First-principles data

Compound  Space group  Case  expt.  Theory  Remark  Result
CaBiB₂O₆  R3̄, #148  at 300 K  -  r2SCAN meta-GGA  -  size of cubic forces relative to harmonic forces in per cent for classical thermal motion 16; percentage contribution of four-phonon processes to the scattering of heat-carrying phonons 8; percentage contribution of tunneling to thermal conductivity 8
ordered Hg₀.₅Zn₀.₅S  Cm, #8  interstitial S (Sᵢ), in the growth that favours it most  -  r2SCAN with HSE06 band edges  further charges may be stable  energy of defect formation with the Fermi level at the gap centre 1.81 eV
Ga₄IrRh₂  Cmmm, #65  -  -  r2SCAN meta-GGA  -  average QTAIM atomic volume of Rh 17.0 Å^3; average QTAIM atomic volume of Ir 20.4 Å^3; average QTAIM atomic volume of Ga 12.6 Å^3
Ga₆PtNi  C2/m, #12  -  -  r2SCAN meta-GGA  -  DOS(E_F) (with SOC) 0.35 per eV per atom
InAg₂Sc₃  P4/mmm, #123  -  -  r2SCAN meta-GGA  -  volume 20.8 Å³/atom
Au₂Pt  Cmcm, #63  -  -  rSCAN  -  density of states within about 0.2 eV of the Fermi energy 0.335 states/eV per atom
BS  R3m, #160  -  hole mass 0.93 m_e (in the basal plane, 295 K, micro-ARPES)  r2SCAN+rVV10  -  electron DOS effective mass 4.2 m0; effective density of states in the conduction band at 300 K 2.1e+20 cm⁻³; energy of the next conduction band above the lowest one 0.68 eV; effective mass of a hole (m*_h) 0.64 m0; hole DOS effective mass 1.2 m0; 300 K effective density of valence-band states N_V 3.2e+19 cm⁻³
CuAu-type In₀.₅Ga₀.₅As  -  +3% uniaxial strain along [001]  -  SCAN+rVV10  -  strain energy 5.050 meV/atom; σ (uniaxial, tension positive) 1.961 GPa
YbClF  P4/nmm, #129  p-type conduction  -  r2SCAN with spin–orbit coupling  The undoped crystal's own electrons and holes change the coefficient by 10 μV/K or more up to 10¹⁹ per cm³ at 300 K, up to 10²¹ at 600 K and up to 10²¹ at 900 K, and the second set's often at heavier doping and lower temperature too. Those values, of which some even have their sign reversed, hang on the gap, and on giving electrons and holes the same relaxation time. r2SCAN usually makes a gap too narrow. HSE06 gives these bands a gap of 2.61 eV; The holes are so heavy that they may hop rather than move in bands, which the calculation assumes  maximum S²σ/τ at 300 K 1.3 ×10¹⁰ W/(m K² s); maximum S²σ/τ at 600 K 0.57 ×10¹⁰ W/(m K² s)
CoZnCs₆O₅  Cm, #8  -  -  r2SCAN+U+rVV10  -  electron DOS effective mass 0.27 m0; effective density of states in the conduction band at 300 K 3.5e+18 cm⁻³; energy offset of the next same-spin conduction band 0.99 eV; E_CBM(opposite spin) − E_CBM 0.15 eV; hole DOS effective mass 12 m0; 300 K effective density of valence-band states N_V 1e+21 cm⁻³
(303̄1) Ga₆Ni₄Y surface  P6̄m2, #187  no spin  -  r2SCAN meta-GGA  -  surface energy 1.39 J/m^2
BaAuSF  Cmme  -  -  r2SCAN meta-GGA  -  electron Fröhlich parameter α_e 2.20; electron polaron binding energy 61 meV; polaronic electron mass 0.97 m0; hole Fröhlich parameter α_h 2.03; hole-polaron binding energy E_b 56 meV; polaron-renormalized hole effective mass 0.75 m0
Al₃Ag₂Eu  P6/mmm, #191  -  -  r2SCAN meta-GGA  -  N(E_F) 0.39 per eV per atom
AlMnTa  Cmcm, #63  -  -  r2SCAN meta-GGA  -  total magnetic moment per atom 0.00 μB/atom
YBi2MnO6  P1  -  -  r2SCAN+U  -  300 K effective density of valence-band states N_V 6.9e+19 cm⁻³; energy separation to the next valence band of the same spin 0.27 eV; separation of the valence-band edges of the two spin channels 0.50 eV
CmTiO₄  P2/c, #13  -  -  r2SCAN meta-GGA  -  ρλ along the worst axis 78.5 ×10⁻¹⁶ Ω m²; spin polarization of the current 100 %